{"compound": "TlCeCu2F8", "space_group": "I422", "method": "r2SCAN+U", "effective mass of conduction electrons within the a–b plane [m_e]": 10, "electron m* (∥ c) [m_e]": 4.2}
{"compound": "Ti2Ta5", "space_group": "I4/mmm", "method": "r2SCAN", "d ln μ/d ln V of the magnetic moment μ": 3.53, "bulk modulus of elasticity [GPa]": 161}
{"compound": "Zr2AuAl2", "space_group": "C2/m", "method": "r2SCAN", "optical reflectivity R at 450 nm [%]": 45, "optical reflectivity R at 550 nm [%]": 47, "optical reflectivity R at 633 nm [%]": 53, "optical reflectivity R at 650 nm [%]": 54}
{"compound": "YMg2Si2", "space_group": "P4/mmm", "system": "(001) surface", "method": "r2SCAN", "surface energy σ [J/m^2]": 1.1}
{"compound": "RhBiS2", "space_group": "R-3m", "system": "neutral point defect S_Rh, cell size N_atoms = 28", "method": "PBEsol", "electronic density of states near the Fermi level (within about 0.4 eV) [states/eV per atom]": 0.309}
{"compound": "crystalline Rh on amorphous HfSiO4", "method": "r2SCAN", "remark": "a learned potential made the glass; this method failed its lab check", "effective work function [eV]": 5.121}
{"compound": "MgCdSeS", "space_group": "P3m1", "method": "HSE06", "computed energy gap [eV]": 2.4}
{"compound": "TiSe2", "space_group": "R-3m", "method": "r2SCAN+rVV10", "width of the hyperbolic region [eV]": 0.06, "mean imaginary dielectric constant ε₂ due to interband transitions at wavelengths of 800 to 2500 nm": 14}
{"compound": "MgZr2Ir5B2", "space_group": "P4/mbm", "method": "r2SCAN", "absolute value of eQV_zz/h at the zirconium nucleus [MHz]": 9.07, "Zr NQR frequency ν_NQR (highest line) [MHz]": 2.65, "electric field gradient asymmetry η at the boron nucleus": 0.82, "B NQR frequency ν_NQR (highest line) [MHz]": 0.163}
{"compound": "La2Cu", "space_group": "I4/mmm", "method": "r2SCAN", "on-site magnetic moment m_La [Bohr magnetons]": 0.24}
{"compound": "C11H11NO6", "space_group": "P-1", "method": "r2SCAN+rVV10", "hole effective mass along [100] [m_e]": 1.5}
{"compound": "BaZrO3", "space_group": "I4/mcm", "experiment": "BaZrO3 (Pm-3m): band gap = 4.93 eV (powder, diffuse reflectance)", "method": "r2SCAN+SOC", "r2SCAN band gap with spin-orbit coupling [eV]": 3.71}
{"compound": "Pd6In5", "space_group": "Immm", "method": "r2SCAN", "net magnetic moment μ [Bohr magnetons per atom]": 0.0}
{"compound": "CsHf3Bi5", "space_group": "P6/mmm", "method": "r2SCAN", "bulk modulus K [GPa]": 25}
{"compound": "AgHgPuO5", "space_group": "C2/c", "method": "r2SCAN", "magnitude of the Pu spin magnetic moment with spin-orbit coupling [Bohr magnetons]": 0.95}
{"compound": "BaSrTi2N4", "space_group": "P4mm", "method": "HSE06+SOC", "undoped electrical conductivity over relaxation time at 900 K [×10¹⁸ per Ω m s]": 0.00019}